Crystal & Space group & System & Theory & Remark & Result & expt. \\
\hline
intermetallic LuPdZn & #189 & - & DFT-r2SCAN & - & unscreened free-electron (Drude) plasma energy 3.99 eV; smallest principal Drude plasma energy ħω_p 3.47 eV; energy of the lowest plasmon mode 13.23 eV; −Re(ε)/Im(ε) at a wavelength of 633 nm 0.80; solar absorptance of an opaque sample 33 %; luminous transmittance of a 10 nm thick film 40 % & - \\
Sc$_2$Zn$_6$Si$_3$ (scandium zinc silicide) & #189 & - & DFT-r2SCAN & - & shortest Zn–Si bond length 2.35 Å; shortest Sc–Si bond length 2.97 Å & - \\
argyrodite Ag$_8$GeS$_6$ & - & - & DFT-PBE & it relaxed far from the starting structure & a-axis lattice constant 15.278 Å; b-axis lattice constant 7.622 Å; lattice constant c 10.743 Å & a = 15.149, b = 7.476, c = 10.589 Å (diffraction, on the paper's own axes) \\
AgAl3As2Te2 & P-4m2 & - & a model fitted to full electron-phonon transport (PBEsol, on bands fitted to HSE06's, with spin-orbit coupling) & - & maximum n-type power factor (direction-averaged, from a model fitted to full matrix elements) 15 μW/(cm K²) & - \\
Y3MnAlS7 & P63 & at 600 K & DFT-r2SCAN & - & cubic anharmonic force as a percentage of the harmonic force at classical thermal displacements 25; four-phonon percentage of the total scattering rate of heat-carrying phonons 11; percent of lattice heat conduction due to interband phonon tunneling 32 & - \\
FeTi$_2$(PO$_4$)$_3$ & #167 & - & DFT-HSE06 & - & calculated bandgap 0.48 eV & - \\
Na$_2$PdSnF$_8$ (sodium palladium tin fluoride) & #2 & - & DFT-r2SCAN & - & F 2p PDOS per atom integrated over occupied states 5.6; centre of gravity of the occupied F 2p states with respect to the top of the valence band -4.23 eV & - \\
Ba$_3$Ni$_2$O$_6$ (barium nickel oxide) & #139 & Pt-on-Ni substitution (PtNi), 1/8 substitution & WC & - & near-Fermi-level density of states (DOS, window half-width ≈ 0.4 eV) 0.710 states/eV per atom; spin polarisation near the Fermi level -10.56 %; cell spin magnetic moment 9.531 μB; largest local magnetic moment (spin contribution) 1.141 μB & - \\
Br$_{4}$Cs$_{2}$I$_{2}$Pd & I4/mmm, tetragonal & p-type carriers & r2SCAN+SOC & The undoped crystal's own electrons and holes change the coefficient by 10 μV/K or more up to 10¹⁹ per cm³ at 600 K and up to 10²⁰ at 900 K, and the second set's often at heavier doping and lower temperature too. Those values, of which some even have their sign reversed, hang on the gap, and on giving electrons and holes the same relaxation time. r2SCAN usually makes a gap too narrow. HSE06 gives these bands a gap of 1.02 eV & max. power factor/τ (T = 300 K) 7.0 ×10¹⁰ W/(m K² s); max. power factor/τ (T = 600 K) 16 ×10¹⁰ W/(m K² s); max. power factor/τ (T = 900 K) 23 ×10¹⁰ W/(m K² s) & - \\
K$_3$GaS$_3$ (potassium gallium sulfide) & #12 & - & r2SCAN+rVV10 & - & convex hull distance ΔE$_{hull}$ 0.0 meV per atom; atomisation energy per atom 3.48 eV/atom; volumetric mass density 2.40 g/cc & - \\
Na$_3$B$_6$O$_{10}$Br & #62 & - & DFT-r2SCAN & - & C$_{44}$ 34.2 GPa; C$_{55}$ 34.3 GPa; C$_{66}$ 35.2 GPa & - \\
MnNb$_2$S$_4$Se$_2$ & #156 & magnetic ordering: ferromagnetic & DFT-HSE06 & doubtful: it includes the strain energy of another functional's geometry & formation energy from the elements -0.90 eV/atom & - \\
Ba2CdS3 & Pnma & - & DFT-r2SCAN & - & mean atomic volume 28.4 Å^3/atom & volume = 27.77 Å³/atom (diffraction) \\
(10$\bar{1}$0)-oriented wurtzite boron nitride surface & - & - & DFT-r2SCAN & - & surface formation energy 2.16 J/m² & - \\
CsCdPuS$_3$ (cesium cadmium plutonium sulfide) & #63 & - & r2SCAN+rVV10 shifted to the HSE06 gap & - & calculated absorption onset energy minus bandgap 0.57 eV; direct absorption onset at α = 10 μm⁻¹ 3.34 eV; optical absorption coefficient for vertical transitions at a wavelength of 589 nm 0.00 per μm; ideal solar cell efficiency for a 0.5 μm thick absorber with direct absorption only 4.8 % & - \\
intermetallic V$_2$MnPd$_9$ & #123 & - & DFT-r2SCAN & - & V-3d N(E$_F$) per eV per V atom 1.38; Mn-3d N(E$_F$) per eV per Mn atom 0.13; Pd-4d N(E$_F$) per eV per Pd atom 0.53 & - \\